First-principles data

tetragonal F4 Rb1 V1 (P4/mbm) was studied in HSE06, where its computed band gap equals 3.5 eV.
Within HSE06, tetragonal Ba1 Cu1 F1 Te1 (P4/nmm) is found to have a computed band gap of 1.9 eV. As measured, Ba1 Cu1 F1 Te1 (P4/nmm) has a band gap of 2.3 eV (P4/nmm, 298 K, bulk).
hexagonal Ba1 Bi1 Cu1 (P6₃/mmc) was studied in PBE, where its theoretical density equals 7.21 g/cc, its formation energy with respect to competing phases equals 33 meV atom⁻¹, its cohesive energy equals 3.21 eV/atom and its N(EF) equals 0.06 per eV per atom.
Within r2SCAN, tetragonal As2 Mn1 Zr1 (I4̄2d) is found to have a ΔHf of -0.5 eV/atom.
rutile MgF₂ (with +1.5% equibiaxial strain applied parallel to (001)) was studied in PBE+D3(BJ), where its computed maximum gap around the Fermi energy equals 6.625 eV and its computed gap between the highest occupied and lowest unoccupied levels equals 6.625 eV. In the lab, unstrained MgF2 (P42/mnm) shows a band gap of 12.4 eV (reflectance).
CdBeTe2 (Pna21) was studied in r2SCAN, where its theoretical density equals 5.54 g/cc, its formation energy with respect to competing phases equals 22 meV atom⁻¹ and its cohesive energy equals 2.85 eV/atom.
AgFe2O4 (R3m) was studied in r2SCAN, where its theoretical density equals 5.81 g/cc, its formation energy with respect to competing phases equals 155 meV atom⁻¹ and its cohesive energy equals 4.47 eV/atom.
Within r2SCAN (Freysoldt), fourfold vacancy beside Ti in Y2O3 at Δμ(O) = −4 eV is found to have an adiabatic detrapping energy of the first captured electron of 2.24 eV, a defect relaxation energy for the first captured electron of 1.04 eV, a defect correlation energy U of 0.590 eV and an E_binding of 0.302 eV.
tetragonal Ag1 Cu1 I2 (P4̄m2) was studied in vdW-DF (remark: doubtful: the cell and its end members may not have kept one structure), where its mixing enthalpy with respect to F4̄3m CuI and F4̄3m AgI equals 5.103 meV atom⁻¹.
Within LAK, rhombohedral Al1 N2 Sc1 (R3m) (-0.8% [11̄00] uniaxial strain) (remark: doubtful: the k-points may have missed a band edge, or a crossing of bands) is found to have a me* of 1.61 mₑ.
NaNCO (R3m) (at 8 GPa) was studied in PBEsol, where its wavenumber of the lowest-lying optical phonon at the Brillouin zone centre (negative if imaginary) equals 166.3 1/cm.
monoclinic Ba1 Nb1 O6 Ta1 (Pc) was studied in r2SCAN (remark: without LO-TO splitting), where its top zone-centre optical mode equals 835 1/cm.
Rb4PdIBr (Pmc21) was studied in the learned potential PET-MAD, at its own relaxed structure and not DFT's, where its MLIP-relaxed volume equals 45.72 Å^3/atom, its formation energy after relaxation with a machine-learned potential only equals -1.001 eV/atom and its energy above the convex hull after relaxation with a machine-learned potential alone equals 70 meV atom⁻¹.
M'-ErTaO₄ was studied in r2SCAN, where its ΔHf equals -3.6 eV/atom.
Within r2SCAN, quasi-harmonic to first order, IrSbS (Pca21) is found to have a r2SCAN-calculated average linear thermal expansivity at room temperature of 6.4 ×10⁻⁶ K⁻¹, an average linear thermal expansion coefficient from 300 to 1000 K calculated with r2SCAN of 7.0 ×10⁻⁶ K⁻¹, a r2SCAN-calculated mean Grüneisen constant at room temperature of 1.45 and a constant-volume thermal pressure coefficient at room temperature from the r2SCAN functional of 2.92 MPa/K.
Within r2SCAN, rhombohedral In1 N2 Sc1 (R3̄m) is found to have a direction-averaged hole mass mh (harmonic mean) of 0.424 mₑ.
hexagonal Pd1 Sb1 Zr1 (P6₃mc) was studied in r2SCAN, where its magnetic moment equals 0.0 μB per atom.
CoBrCl (Cc) was studied in r2SCAN, where its magnetic moment equals 0.0 μB per atom.
Within HSE06, winstanleyite (TiTe₃O₈) (ISPIN = 1) is found to have a computed band gap of 4.2 eV.
orthorhombic Be3 F2 O2 (Pmc2₁) was studied in r2SCAN+rVV10, where its theoretical density equals 2.89 g/cc, its formation energy with respect to competing phases equals 33 meV atom⁻¹ and its cohesive energy equals 5.94 eV/atom.
Within PBE+D3, C replacing N in willemite-II Si₃N₄ (I4̄3d) (substitution level 1/16) is found to have a computed maximum gap around the Fermi energy of 2.283 eV and a computed gap between the highest occupied and lowest unoccupied levels of 1.072 eV. As measured, undoped Si3N4 (amorphous) has a band gap of 5.0 eV (298 K).
tetragonal Pd1 S1 (P4₂/mmc) was studied in PET-OMAD-S (machine-learned potential), where its elastic modulus C44 equals 13.64 GPa, its isotropic Poisson ratio (VRH) equals 0.419, its isotropic aggregate VP equals 4.538 km s⁻¹, its polycrystalline shear wave velocity equals 1.690 km s⁻¹ and its elastic Debye temperature θD equals 216.5 K.
Within r2SCAN, rhombohedral Co7 H1 (R3̄) is found to have a V/N of 10 Å^3/atom.
Within r2SCAN+rVV10, monoclinic Ba1 In2 S6 Si1 (Cc) is found to have a magnetic moment of 0.0 μB per atom.
trigonal Li2 P2 Th1 (P3̄m1) was studied in r2SCAN+rVV10, where its V/N equals 21 Å^3/atom.
Sc3AlN4 (I4/mmm) was studied in PBEsol, where its V/N equals 11 Å^3/atom.
Within PBE, hexagonal Co1 H6 K1 Sr1 (P6₃mc) is found to have a magnetic moment of 0.0 μB per atom.
Within r2SCAN+rVV10 with independent particles and HSE06's gap, I-Cu₂MoS₄ (I4̄2m) is found to have an independent-particle electronic dielectric constant of 7.79, a variation of the optical absorption onset with polarisation of 0.19 eV and an absorption coefficient at 589 nm of 0.00 per μm.
Within PBEsol, cubic Au1 Cs1 (Pm3̄m) is found to have an isotropic Poisson ratio (VRH) of 0.273, an isotropic aggregate VP of 1.858 km s⁻¹, a polycrystalline shear wave velocity of 1.038 km s⁻¹ and an elastic Debye temperature θD of 104.5 K. Experiment gives Au1 Cs1 (Pm-3m) a Debye temperature of 72 K (CsCl type, 4.2 K, from recoil-free fraction relative to metallic Au, at 1 bar, 197Au Mössbauer spectroscopy).
orthorhombic Ge2 O8 Si1 Sn1 (Cmm2) was studied in HSE06+D3(BJ), where its computed maximum gap around the Fermi energy equals 3.283 eV and its computed gap between the highest occupied and lowest unoccupied levels equals 3.283 eV.
Within r2SCAN+U+rVV10, KVMoCl6 (P1) is found to have a magnetic moment of 0.7 μB per atom.
Within HSE06, cubic Cs1 I6 In2 Rb1 (Fm3̄m) is found to have a computed band gap of 0.0 eV.